Simulation summary

Crystal  Space group  Case  Functional  Remark  Result  measured
trigonal La2AgIn3  P3m1  under an applied pressure of 3 GPa  PET-MAD-S 1.6 (machine-learned potential)  -  minimum optical phonon frequency ω_min at the Γ point (imaginary modes negative) 78.32 cm-1  -
triclinic Te2O3F2  P-1  T = 300 K  r2SCAN+rVV10  -  a-axis lattice thermal conductivity of a single 100 nm grain 2.2 W m-1 K-1; single-grain lattice thermal conductivity κl (b axis, 100 nm grain) 2.7 W m-1 K-1; grain-interior phonon thermal conductivity parallel to c at 100 nm grain size 2.2 W m-1 K-1  -
a-Ga–Zn–W–O (17.9 at.% Ga, 14.4 at.% Zn, 6.6 at.% W and 61.1 at.% O)  -  -  r2SCAN+rVV10  a learned potential made the glass  Cahill minimum lattice thermal conductivity at 300 K 0.80 W m-1 K-1; Cahill–Pohl κ_min in the high-temperature limit 0.86 W m-1 K-1; longitudinal sound velocity vl 4.09 km/s; S-wave velocity 2.23 km/s  -
triclinic C12H12F5NO4Ti  P-1  -  hybrid DFT (HSE06)  -  calculated band gap Eg 4.12 eV  -
rhombohedral CsPbCo2Br8  R-3  -  hybrid DFT (HSE06)  -  largest unsigned sphere-projected magnetic moment among cobalt sites 2.55 Bohr magnetons; largest unsigned sphere-projected magnetic moment among lead sites 0.13 Bohr magnetons  -
monoclinic CuCd(SeO3)2  P2_1/c  -  vdW-DF2  -  cell volume per atom 15.7 Å³ per atom  volume 14.13 Å³/atom (293 K, diffraction)
hexagonal ordered W0.5Mo0.5Se2  P-6m2  Mo-site Re (Re(Mo))  r2SCAN+rVV10 with HSE06 band edges  -  FWHM at 300 K of the luminescence from hole capture by a centre of charge 0 0.23 eV  -
orthorhombic SrNb8O14  Pbam  -  HSE06 with spin–orbit coupling  -  undoped thermopower S at 600 K with relaxation time inversely proportional to the DOS -778 uV/K; undoped thermopower S at 900 K with relaxation time inversely proportional to the DOS -529 uV/K  -
monoclinic Sr3WO6 (tristrontium tungstate)  C2/m  conduction electrons  HSE06 with spin–orbit coupling  -  maximum power factor divided by relaxation time at 300 K 14 ×10¹⁰ W/(m K² s); maximum power factor divided by relaxation time at 600 K 32 ×10¹⁰ W/(m K² s); maximum power factor divided by relaxation time at 900 K 42 ×10¹⁰ W/(m K² s)  -
orthorhombic Ta3Ru4Cu  Pmmm  neutral Ta vacancy defect (v(Ta)) (14-fold site), 32-atom supercell  DFT (r2SCAN)  -  D(E) averaged from about 0.4 eV below to about 0.4 eV above EF 0.490 states/eV per atom  -
monoclinic Cu2MnTe3  P2_1/m  -  r2SCAN+rVV10  -  cell volume per atom 23.4 Å³ per atom  -
orthorhombic CuNiF4  Cmmm  -  r2SCAN+U shifted to the HSE06 gap  -  RI at 589 nm (along a) 1.59; index of refraction for b-polarized light (589 nm) 1.56; n (E ∥ c, λ = 589 nm) 1.57  -